First-principles data

| Crystal | Space group | Case | Theory | γ$_{el}$ [mJ/(mol K²)] | experiment |
|---|---|---|---|---|---|
| Mn5Os | Cmmm | - | PBEsol+DMFT | 45.552 | - |
| cubic intermetallic ScHfIrCo | F$\bar{4}$3m, cubic | - | PBEsol+DMFT | 14.896 | - |
| merenskyite (PdTe$_2$) | - | - | PBEsol+DMFT | 3.447 | Sommerfeld coefficient 6 mJ/(mol K²) (from 0.4 to 3 K, from the normal state's heat capacity, on a single crystal) |
| rhombohedral intermetallic Hf$_2$MnCo$_3$ | R$\bar{3}$m, rhombohedral | -1.5% biaxial strain in the (0001) plane | PBEsol+DMFT | 44.598 | - |
| trigonal zirconium titanium niobium nitride ZrTiNbN$_3$ | P3m1, trigonal | - | PBEsol+DMFT | 6.120 | - |
| Ca4Fe4P4CN3 | I4mm | - | PBEsol+DMFT | 12.91 | - |
| tetragonal CuPdAsO | P4/nmm, tetragonal | +0.75% biaxial strain in the (001) plane | PBEsol+DMFT | 10.104 | - |
| Ti3IrCo2 | P4/mmm | - | PBEsol+DMFT | 24.378 | - |
| hexagonal intermetallic VZnGa | P6$_3$/mmc, hexagonal | - | PBEsol+DMFT | 29.076 | - |
| TaTiGe2Si2 | C2 | - | PBEsol+DMFT | 4.560 | - |
| CaCo2SiSb | I4mm | - | PBEsol+DMFT | 11.610 | - |
| orthorhombic intermetallic NiAu$_5$In$_2$ | Pmm2, orthorhombic | - | PBEsol+DMFT | 10.632 | - |
| orthorhombic NiCu$_3$Se$_2$S$_2$ | Cmm2, orthorhombic | - | PBEsol+DMFT | 15.384 | - |
| trigonal PtMoSe$_2$Te$_2$ | P$\bar{3}$m1, trigonal | - | PBEsol+DMFT | 3.144 | - |
| Ba2Fe2Rh2As3P | C2 | - | PBEsol+DMFT | 16.37 | - |
| tetragonal intermetallic VRh | P4/mmm, tetragonal | - | PBEsol+DMFT | 7.196 | - |
| MgNi2Si2 | - | (100) film, about 11 Å thick (on the ordered crystal's own axes), with Sc for the outermost Mg | PBEsol+DMFT | 6.985 | - |
| orthorhombic intermetallic Zr$_2$TiIr$_2$In$_3$ | Amm2, orthorhombic | (010) surface plane, 6.4 Å film | PBEsol+DMFT | 23.176 | - |
| monoclinic intermetallic Ti$_2$WAl$_2$ | C2/m, monoclinic | -2.4% biaxial strain in the (001) plane | PBEsol+DMFT | 8.355 | - |
| trigonal titanium tin platinum selenide TiSnPtSe$_6$ | P312, trigonal | at 6 GPa | PBEsol+DMFT | 3.690 | - |
| monoclinic intermetallic CrRu$_2$Rh$_6$ | C2/m, monoclinic | -1.2% biaxial strain in the (001) plane | PBEsol+DMFT | 28.818 | - |
| tetragonal Al$_2$CuPt$_2$CoMo$_2$ | P$\bar{4}$m2, tetragonal | - | PBEsol+DMFT | 31.768 | - |
| TiCo2Sn | P4/mmm | -1% biaxial strain in the (001) plane | PBEsol+DMFT | 21.252 | - |
| hexagonal tantalum ruthenium nitride Ta$_3$RuN$_4$ | P$\bar{6}$m2, hexagonal | - | PBEsol+DMFT | 14.424 | - |